r2SCAN with HSE06 band edges gives Pd on the Pt site (Pd_Pt) in Mg1 O6 Pd1 Pt2 in Cmmm, orthorhombic (in equilibrium with the host's decomposition products) (remark: further charges may be stable) a formation energy with Fermi level in mid gap of 0.41 eV. Measurements on Cd1 Ge1 Te4 Tl2 (I-42m) find a volume of 31.08 Å³/atom (175 K, diffraction). r2SCAN+rVV10 predicts that Cd1 Ge1 Te4 Tl2 in I4̄2m, tetragonal has a volume of 31.6 Å³ per atom. r²SCAN predicts that Ba5 O9 Pt2 in P321, trigonal has a mean Bader basin volume (Ba) of 23.8 Å³, a mean Bader basin volume (Pt) of 12.3 Å³ and a mean Bader basin volume (O) of 13.8 Å³. r²SCAN predicts that Cu5Au2Zn4 in C2/m has an interband ε2 (3 eV) of 9.9 and an interband ε2 (5 eV) of 4.8. r²SCAN gives Cu1 S7 Si1 Y3 in P6₃, hexagonal (at T = 300 K) a lattice thermal conductivity (a) of 1.9 W/(m K), a lattice thermal conductivity (b) of 1.9 W/(m K) and a lattice thermal conductivity (c) of 2.6 W/(m K). Experimentally, FeSi (P213) has a formation enthalpy of -19.2 kcal/mol, or -0.416 eV/atom (298 K, listed as formation energy). r²SCAN gives epsilon-FeSi (NSP calculation) an energy of formation of -0.27 eV per atom. r²SCAN predicts that Ba1 Ga1 N3 Th1 in P2₁/m, monoclinic has a distance to the next valence band of 0.00 eV. r²SCAN predicts that Pd3(AsO4)2 in P-1 has an elastic constant (C11) of 107 GPa, an elastic constant (C12) of 45.6 GPa, an elastic constant (C13) of 60.1 GPa, an elastic constant (C22) of 107 GPa, an elastic constant (C23) of 30.8 GPa and an elastic constant (C33) of 122 GPa.